Computed values

Formula & Space group & Case & Functional & Remark & Result & lab value \\
\hline
InBi & P4/nmm & electrons & HSE06 with spin–orbit coupling & - & Seebeck coefficient (1e+18 cm⁻³ doping, 600 K) 44 μV K⁻¹; Seebeck coefficient (1e+19 cm⁻³ doping, 600 K) 43 μV K⁻¹; Seebeck coefficient (1e+20 cm⁻³ doping, 600 K) 33 μV K⁻¹; Seebeck coefficient (1e+21 cm⁻³ doping, 600 K) -58 μV K⁻¹ & - \\
monoclinic Co₄SiP₃ & Pm, #6 & - & r2SCAN meta-GGA & - & volumetric mass density 6.57 g/cm^3; cohesive energy 4.73 eV per atom; density of states at the Fermi level 0.312 per eV per atom & - \\
orthorhombic Zr₂Rh₅Ge & Pbam, #55 & - & r2SCAN meta-GGA & - & occupation n_4d per Zr atom 2.9; normalized first moment of the occupied Zr 4d projected density of states about E_F -3.23 eV; occupation n_4d per Rh atom 8.3; normalized first moment of the occupied Rh 4d projected density of states about E_F -2.74 eV; occupation n_4s per Ge atom 1.3; normalized first moment of the occupied Ge 4s projected density of states about E_F -9.77 eV & - \\
half-Heusler GdPtBi & - & - & r2SCAN+rVV10 & - & average Bader volume of Gd 18.2 Å³; average Bader volume of Pt 27.0 Å³; average Bader volume of Bi 30.4 Å³ & - \\
SrEuGe2N4 & I-4 & - & HSE06 hybrid DFT & - & theoretical E_g 2.52 eV & - \\
hexagonal SrYSi₄N₇ & P6₃mc, #186 & - & HSE06 hybrid DFT & - & theoretical E_g 4.16 eV & - \\
orthorhombic GdScO₃ (gadolinium scandate) & Pnma, #62 & - & r2SCAN, with HSE06's ε∞ & - & static relative permittivity 25.8 & static permittivity = 23.8 (capacitance at room temperature) \\
Mo2Ga2C & P63/mmc & - & r2SCAN meta-GGA & - & net magnetic moment μ 0.00 Bohr magnetons per atom & - \\
monoclinic ScMn₇Fe₅ & Cm, #8 & - & r2SCAN meta-GGA & - & average Bader charge of Sc 1.57 e; average Bader charge of Mn 0.10 e; average Bader charge of Fe -0.46 e & - \\
orthorhombic K₂ZnSn & Cmcm, #63 & - & r2SCAN meta-GGA & - & abs(C_Q) for Zn 37.9 MHz; highest Zn NQR frequency 11.2 MHz; electric field gradient (EFG) V_zz at tin nuclei 1.75 ×10²¹ V/m²; asymmetry parameter of the electric field gradient at Sn 0.97 & - \\
FrCaAlF6 & Imma & - & r2SCAN meta-GGA & - & electric field gradient (EFG) V_zz at francium nuclei -6.55 ×10²¹ V/m²; asymmetry parameter of the electric field gradient at Fr 0.23; electric field gradient (EFG) V_zz at calcium nuclei -2.22 ×10²¹ V/m²; asymmetry parameter of the electric field gradient at Ca 0.99; abs(C_Q) for Ca 2.19 MHz; highest Ca NQR frequency 0.419 MHz & - \\
orthorhombic TlSr₂NdCu₂O₇ & Pmm2, #25 & - & r2SCAN meta-GGA & - & m*_DOS (electrons) 2.5 mₑ; CB effective density of states at 300 K 9.8e+19 cm⁻³; energy separation to the next conduction band of the same spin 0.00 eV; effective mass (holes) 0.58 mₑ; m_h* (DOS) 3.1 mₑ; 300 K effective density of valence-band states N_V 1.4e+20 cm⁻³ & - \\
tetragonal TaW₆Al & P4/mmm, #123 & neutral vacant tungsten site (site 1 of 3), 32-atom cell & r2SCAN+rVV10 & - & D(E) averaged from about 0.4 eV below to about 0.4 eV above E_F 0.656 states/eV per atom & - \\
CuScCl4 & I-4 & - & r2SCAN meta-GGA & - & theoretical E_g 2.49 eV & - \\
scheelite-type potassium pertechnetate(101) & - & terminated by K over O & r2SCAN meta-GGA & - & specific surface energy 0.22 J/m2 & - \\
orthorhombic La₂Rh₃Ir₂B₄ & Fmmm, #69 & - & r2SCAN meta-GGA & - & electric field gradient (EFG) V_zz at lanthanum nuclei -20.9 ×10²¹ V/m²; asymmetry parameter of the electric field gradient at La 0.82; abs(C_Q) for La 104 MHz; highest La NQR frequency 20.7 MHz; electric field gradient (EFG) V_zz at boron nuclei 0.44 ×10²¹ V/m²; asymmetry parameter of the electric field gradient at B 0.46 & - \\
In3AlAs4 & P-43m & - & r2SCAN meta-GGA & - & minimum optical phonon frequency ω_min at the Γ point (imaginary modes negative) 54.28 cm^-1; isotropic average of the lattice thermal conductivity tensor at 300 K 18.14 W/(m·K); average κ_L at 300 K (isotopically pure) 18.16 W/(m·K) & - \\
triclinic Cr₂TcAsO₆ & P1, #1 & - & r2SCAN+U & - & magnetic moment at the Tc site -1.40 μ_B & - \\
La2ZrS5 & Pnma & - & vdW-DF3-opt2 & - & lattice constant a 11.381 angstrom; lattice constant b 8.227 angstrom; c lattice constant 7.357 angstrom & a = 11.478, b = 8.201, c = 7.38 Å (100 K, diffraction, on the paper's own axes) \\
MgZnSe2 & Pna21 & - & HSE06 hybrid DFT & - & theoretical E_g^dir 3.13 eV; bandgap calculated with spin–orbit coupling (SOC) 2.99 eV; theoretical lowest direct energy gap with spin–orbit effects 2.99 eV & - \\
trigonal Li₂BaMnV₂O₈ & P3̄, #147 & at 300 K & r2SCAN+U & - & median phonon MFP for thermal transport 22 nm; median group velocity of heat-carrying phonons 2.9 km s⁻¹; median τ of heat-carrying phonons 7.3 ps & - \\
monoclinic TaO₂ (tantalum dioxide) & P2₁/c, #14 & (010) surface plane, 4.8 Å film & optB88-vdW & doubtful: it includes the strain energy of another functional's geometry & specific surface energy 1.65 J/m2 & - \\
orthorhombic PdPtAl & Pnma, #62 & - & r2SCAN meta-GGA & - & compression modulus 201 GPa & - \\
monoclinic Ag₂ZnSc₂S₅ & Cm, #8 & - & HSE06 hybrid DFT & - & theoretical lowest direct band-gap energy E_dir 2.590 eV & - \\